Computed values

We ran r2SCAN+U shifted to the HSE06 gap on GaTiV2O6 [R3] and found that its computed absorption onset relative to the band gap is 0.02 eV, its direct absorption edge (α = 10 μm⁻¹) is 1.41 eV, its 589 nm absorption coefficient due to k-conserving transitions is 37 per μm and its ideal PCE at 0.5 μm absorber thickness (direct transitions only) is 32.6 %.
When BaFe2P4 [I4/mmm, No. 139] is calculated with r²SCAN, the electric field gradient (EFG) V_zz at barium nuclei is -4.79 ×10²¹ V/m², the quadrupole asymmetry parameter for barium is 0.00, the magnitude of the Ba quadrupole coupling constant is 27.3 MHz, the Ba NQR frequency ν_NQR (highest line) is 13.7 MHz, the electric field gradient (EFG) V_zz at iron nuclei is 2.89 ×10²¹ V/m² and the quadrupole asymmetry parameter for iron is 0.00.
When CaZn2N2 [P-3m1, No. 164] is calculated with r²SCAN, the length of lattice vector a is 3.440 Å and the cell length c is 5.977 Å. As measured, it has a = 3.464, c = 6.01 Å (powder X-ray diffraction).
When Hg2As3Br [C2/c, No. 15] is calculated with r2SCAN+rVV10, the average phonon frequency of the Hg atoms is 67 cm⁻¹, the average phonon frequency of the As atoms is 179 cm⁻¹ and the average phonon frequency of the Br atoms is 76 cm⁻¹.
We ran r2SCAN+rVV10 on GaSbO3 [R-3, No. 148] and found that its average on-site harmonic force constant for gallium is 292 N/m, its average on-site harmonic force constant for antimony is 343 N/m and its average on-site harmonic force constant for oxygen is 226 N/m.
We ran HISS on a (11-20) slab of In4GaTe3Se2 [R-3m, No. 166] (thickness t = 8.4 Å) and found that its density of electronic states g(E) within roughly 0.2 eV on either side of the Fermi level is 0.204 states/eV per atom.
When Er3BiMgSe3 [Pm-3m, No. 221] is calculated with r2SCAN+rVV10, the shear elastic modulus is 37 GPa and the Young's modulus (Y) is 94 GPa.
When Ba2AmRuO6 [Fm-3m] is calculated with r²SCAN, the volume is 15 Å³/atom.
When CaLa2Mg5 [I4/mmm, No. 139] is calculated with r²SCAN, the saturation magnetic polarisation J_s is 0.019 T and the spin polarization at the Fermi level is 7 %.
When Si26.1Ca9.4Zr5.3O33.2N26 glass is calculated with r2SCAN+rVV10 (remark: a learned potential made the glass; this method failed its lab check; its conductivities tend to be low), the Allen–Feldman κ at 100 K is 0.426 W/m-K, the Allen–Feldman κ at 150 K is 0.608 W/m-K, the Allen–Feldman κ at 200 K is 0.736 W/m-K, the Allen–Feldman κ at 250 K is 0.829 W/m-K, the Allen–Feldman κ at 400 K is 0.991 W/m-K and the Allen–Feldman κ at 500 K is 1.05 W/m-K.
When MnNi6Ga5 [Cmmm, No. 65] is calculated with r²SCAN, the incompressibility is 171 GPa.
When Ti5NbPt2 [P-4m2, No. 115] is calculated with r²SCAN, the unscreened free-carrier plasma energy ħω_p is 3.28 eV, the smallest principal value of unscreened ħω_p is 2.94 eV, the ħω of the lowest plasmon is 13.48 eV, the localised surface plasmon Q factor (−ε_1/ε_2) for 633 nm light is 0.32, the solar absorptivity of the opaque material is 36 % and the visible transmittance T_vis at a film thickness of 10 nm is 18 %.